In the lab, LiCoO2 (R-3m) shows a heat capacity of 71.56 J/(mol K) (298.15 K, adiabatic calorimetry).
Q: What does r2SCAN+U, quasi-harmonic to first order, at constant pressure, with the electrons' part, if any give for lithiated spinel LiCoO2?
A: The Cp(300 K) from r2SCAN+U is 70.8 J/(mol K).

Task: estimate the r2SCAN+U, quasi-harmonic to first order, at constant pressure result for MnV2O7 (space group P63/m).
Answer: Cp(300 K) from r2SCAN+U 177 J/(mol K)